{"compound": "CsH", "space_group": "#221", "system": "carriers: holes", "method": "PBEsol, with HSE06's band energies", "hole mobility μ_h along the most favorable axis, calculated with full matrix elements [cm² V⁻¹ s⁻¹]": 140, "hole weighted mobility μ_w (mobility × DOS mass^(3/2)) [cm² V⁻¹ s⁻¹]": 48, "hole transport relaxation time τ_h [fs]": 41, "proportion of the resistance to hole transport caused by acoustic modes [%]": 10, "valence-band DOS mass m*_DOS based on HSE06 band energies [m0]": 0.50}
{"compound": "ThAl2", "space_group": "P6/mmm", "method": "r²SCAN+rVV10", "magnetic moment [Bohr magnetons per atom]": 0.00}
{"compound": "c-BP", "system": "shear strain of +2.25% between the [110] and [001] directions", "method": "PBE+D4", "m_h* (harmonic average over directions) [m0]": 0.292, "energy relative to the unstrained structure [meV per atom]": 3.524, "shearing stress (τ) [GPa]": 4.398}
{"compound": "Cu2ThN2", "space_group": "#141", "system": "nonmagnetic calculation", "method": "r²SCAN+rVV10", "density [g/cc]": 9.34, "cohesive energy per atom [eV/atom]": 5.56}
{"compound": "LaRhAsO", "space_group": "#129", "method": "PBEsol", "density [g/cc]": 7.86, "DOS(E_F) [per eV per atom]": 0.51}
{"compound": "Rb2ZnPtCl6", "space_group": "P-3m1", "method": "rSCAN", "remark": "doubtful: a missing or small moment may come from starting with too little spin, or none", "theoretical VBM–CBM gap [eV]": 0.00}
{"compound": "Ag2ZrBr6", "space_group": "R-3", "method": "r²SCAN+rVV10", "maximum Brillouin figure of merit n⁷p²/(ρv) [10⁻⁹ m² s/kg]": 1390, "pressure dependence of the mean index of refraction d⟨n⟩/dP [10⁻³ per GPa]": 65.41, "maximum stress-optic constant C [per TPa]": 41.26, "max. AOFM for longitudinal acoustic waves [10⁻¹⁵ s³/kg]": 267.58}
{"compound": "CaLa4Ti4O15", "space_group": "#165", "method": "r2SCAN", "density [g/cc]": 5.87, "energy above the lowest-energy combination of other phases [meV per atom]": 14, "cohesive energy per atom [eV/atom]": 6.90}
{"compound": "Mg2InAlS4", "space_group": "I-42m", "method": "r2SCAN", "density [g/cc]": 2.84, "cohesive energy per atom [eV/atom]": 3.85}
{"compound": "ScOI", "space_group": "Pmmn", "method": "r2SCAN", "cell volume per atom [Å³/atom]": 23.9}
{"compound": "Lu2O2S", "space_group": "#164", "method": "HSE06+D3", "theoretical VBM–CBM gap [eV]": 4.24, "lab value": "band gap = 4.48 eV (powder, diffuse reflectance)"}
{"compound": "UAu2Zn2", "space_group": "#139", "method": "PBE", "density [g/cc]": 12.57, "energy above the lowest-energy combination of other phases [meV per atom]": 62, "cohesive energy per atom [eV/atom]": 3.07, "DOS(E_F) [per eV per atom]": 1.16}